DFT results

Crystal & Space group & Functional & Result & measured \\
\hline
LaNi$_{12}$B$_{6}$ & Cmc2$_{1}$, no. 36 & r2SCAN0 & spin moment at the Ni site 0.70 μ_B & - \\
NiCr2O4 & Fd-3m & LAK & spin moment at the Ni site 1.63 μ_B; spin moment at the Cr site 2.45 μ_B & NiCr2O4 (Fddd): ordered moment = 1.83 μB (for Ni, 2 K, neutron powder diffraction), ordered moment = 1.49 μB (for Cr, 2 K, neutron powder diffraction) \\
inverse spinel NiFe$_{2}$O$_{4}$ & Imma, no. 74 & r2SCANh & spin moment at the Ni site 1.64 μ_B; spin moment at the Fe site 3.94 μ_B & NiFe2O4 (Fd-3m): ordered moment = 2.22 μB (for Ni, octahedral site, neutron diffraction), ordered moment = 4.73 μB (for Fe, octahedral site, neutron diffraction) \\
Li3NiCoMnO6 & C2 & PBE+U & spin moment at the Ni site 1.67 μ_B; spin moment at the Mn site 2.79 μ_B & - \\
α-NiS & P6$_{3}$/mmc, no. 194 & PBE+U & spin moment at the Ni site 1.48 μ_B & ordered moment = 1.7 μB (nickel arsenide structure, for Ni, low-temperature antiferromagnetic phase) \\